orthorhombic V₂AlZn₅ (C222, orthorhombic) by PET-OMat-S (machine-learned potential) → minimum optical phonon frequency ω_min at the Γ point (imaginary modes negative) 79.91 cm^-1
trigonal TiZr₃S₄Se₄ (P3m1, trigonal) by optB88-vdW+SOC → calculated band-gap energy 0.0 eV
In3SbTe2 (P-3m1) by r²SCAN+rVV10 → In 5s partial density of states at the Fermi level per eV per In atom 0.16, In 5p partial density of states at the Fermi level per eV per In atom 0.13, Sb 5s partial density of states at the Fermi level per eV per Sb atom 0.015, Sb 5p partial density of states at the Fermi level per eV per Sb atom 0.21, Te 5s partial density of states at the Fermi level per eV per Te atom 0.019, Te 5p partial density of states at the Fermi level per eV per Te atom 0.16
hexagonal Pt₂Hf₇N₆ (P6₃/mmc, hexagonal) by r2SCAN meta-GGA → rigidity modulus 106 GPa, Young's modulus (Y) 273 GPa
hexagonal Ca₆PtP₂ (P6̄2m, hexagonal) by r²SCAN+rVV10 → Ca 3d partial density of states at the Fermi level per eV per Ca atom 0.33, Pt 5d partial density of states at the Fermi level per eV per Pt atom 0.051, P 3p partial density of states at the Fermi level per eV per P atom 0.13
AgGaSiS4 (I-4), Al on Si's site, in the growth that favours it most by r²SCAN with HSE06 band edges (remark: further charges may be stable) → defect formation energy of the +1 charge state for E_F at the valence band edge 1.42 eV, defect formation energy of the 0 charge state for E_F at the valence band edge 1.01 eV, defect formation energy of the -1 charge state for E_F at the valence band edge 1.67 eV
B6P (R-3m), at 300 K by r2SCAN meta-GGA → phonon thermal conductivity 200 W/(m K), monoisotopic lattice thermal conductivity 230 W/(m K), lattice thermal conductivity at a crystallite size of 100 nm 46 W/(m K), thermal diffusivity of the lattice 93 mm²/s, C_V 2.18 MJ/(m³ K), specific-heat-weighted anharmonic phonon linewidth in percent of frequency 0.14; vs measured: thermal conductivity 38 W/(m K) (boron carbide type, polycrystal, 300 K)
Dy(IO3)3 (P21/c), Ca on Dy's site by r²SCAN with HSE06 band edges → ZPL of the conduction-band-to-defect transition (initial charge state 0) 3.65 eV, structural relaxation energy after a defect of charge 0 captures an electron 1.56 eV, avg. phonon energy (e⁻ capture at q = 0) 46 meV, lower limit on the Huang–Rhys factor for electron capture by a center of charge 0 34.0, classical CC-diagram barrier to nonradiative electron trapping by a defect of charge 0 0.70 eV, PL band maximum ħω_max for radiative capture of a CBM electron in charge state 0 2.09 eV
hexagonal Co₆ZnGaSn₄ (P6/mmm, hexagonal), in the Co₆ZnGaGe₄ lattice by DFT (PBEsol) → minimum optical phonon frequency ω_min at the Γ point (imaginary modes negative) -30.48 cm^-1
monoclinic CaMg₅S₆ (C2/m, monoclinic), T = 300 K by r2SCAN meta-GGA → a-axis lattice thermal conductivity 6.5 W/(m K), lattice thermal conductivity κ_l in the b direction 5.9 W/(m K), phonon thermal conductivity parallel to c 6.8 W/(m K)
tetragonal Tl₄V₃F₁₀ (I4/mmm, tetragonal) by HSE06 hybrid DFT → calculated band-gap energy 2.0 eV
monoclinic LiCaLaTeO₆ (Pc, monoclinic) by r2SCAN meta-GGA → D_calc 5.54 g cm⁻³, E_compound − E_competing phases 6 meV atom⁻¹, cohesive energy 5.24 eV/atom
monoclinic KCdVBr₆ (C2/c, monoclinic) by r²SCAN+U+rVV10 → electron effective mass m_e* along the a direction 5.3 mₑ
orthorhombic FrFeVF₆ (Imma, orthorhombic) by r²SCAN+U → ⟨V_Bader⟩(Fr) 41.6 Å³, ⟨V_Bader⟩(Fe) 9.6 Å³, ⟨V_Bader⟩(V) 7.8 Å³, ⟨V_Bader⟩(F) 14.7 Å³
orthorhombic Ta₆Cr₅Al (Immm, orthorhombic) by r2SCAN meta-GGA → elastic stiffness C11 323 GPa, elastic stiffness C12 155 GPa, elastic stiffness C13 169 GPa, elastic stiffness C22 322 GPa, elastic stiffness C23 137 GPa, elastic stiffness C33 302 GPa
wurtzite AlN (P63mc), Ca on Al's site next to Zr on Al's site by PBE0 → ε(2+/+) − E_v 0.51 eV, ε(+/0) − E_v 1.01 eV, ε(0/-) − E_v 5.48 eV
cubic Mg₂PdPt (Fm3̄m, cubic) by r2SCAN meta-GGA → interband part of Im ε(ω) at a photon energy of 3 eV 8.5, interband part of Im ε(ω) at a photon energy of 5 eV 4.4
P-3m1 CaMg2As2(10-11) on Pnma CsPbBr3(010) by r²SCAN+rVV10 with HSE06 band edges → valence band discontinuity ΔE_v (positive if higher in CaMg₂As₂) 0.901 eV, conduction band discontinuity ΔE_c (positive if higher in CaMg₂As₂) 1.08 eV
hexagonal HoMn₆Ge₆ (P6/mmm, hexagonal), (202̄1) surface plane by r2SCAN meta-GGA → γ_surf 1.4 J m⁻²
CuInSn (P42/mmc), (101) surface, 3.6 Å film by HSE06 hybrid DFT → calculated band-gap energy 0.0 eV
orthorhombic TiTaAl (Pnma, orthorhombic) by r2SCAN meta-GGA → L* 79, CIELAB red-green coordinate a* -1, CIELAB b* (+ yellow, − blue) 3, CIE 1976 a,b chroma 3
SrCuGaN2 (P3m1) by r2SCAN meta-GGA → ΔH_f -0.3 eV/atom
tetragonal La₂AsO₂ (I4/mmm, tetragonal) by r2SCAN meta-GGA → atomic volume 22 A^3/atom
iron orthovanadate-I by HSE06 hybrid DFT → size of the largest magnetic moment inside any iron atomic sphere 4.03 Bohr magnetons, size of the largest magnetic moment inside any oxygen atomic sphere 0.10 Bohr magnetons; vs measured: ordered moment 4.51 μB (for Fe, the largest of three sites, along the ellipse's major axis, at 2 K, by neutron diffraction)